cubic NaBiS₂ (sodium bismuth sulfide) (Fd3̄m, #227)
functional: r²SCAN
volumetric mass density: 5.16 g/cm3
energy relative to competing phases: -94 meV/atom
cohesive energy per atom: 3.19 eV atom⁻¹

monoclinic AuSeBr (P2₁/c, #14)
functional: rev-vdW-DF2
volume: 28 Å³/atom
experiment: AuSeBr (Pnma): volume 25.44 Å³/atom (diffraction)

B3 beryllium telluride, -0.5% uniaxial strain parallel to [111]
functional: PBE+D3(BJ)
calculated E_g: 3.0 eV
experiment: unstrained BeTe (F-43m): band gap 2.8 eV (indirect)

orthorhombic LiMnAs (Fddd, #70), double counting: following, kelvin: 600
functional: PBEsol+DMFT at 600 K, paramagnetic
E_g (DMFT, paramagnetic): 1.3 eV
DMFT long-time local moment along one axis in the paramagnetic state, maximum over sites: 4.6 Bohr magnetons
maximum instantaneous local moment along a single axis (DMFT): 4.67 Bohr magnetons

monoclinic Li₃InBr₆ (C2/m, #12)
functional: r²SCAN+rVV10
volumetric mass density: 4.16 g/cm3
energy relative to competing phases: 3 meV/atom
cohesive energy per atom: 3.08 eV atom⁻¹

tetragonal CoNi₅Pt₂ (P4/mmm, #123)
functional: r²SCAN
net magnetic moment μ: 0.8 μ_B/atom

cubic MgCu₃O₄ (P4̄3m, #215), at 4 GPa
functional: vdW-DF-cx
calculated E_g: 0.0 eV

Hf2GeO6 (P-3m1)
functional: PBEsol
⟨ε_∞⟩: 5.860
polarization-averaged long-wavelength refractive index: 2.421
n_e − n_o: -0.054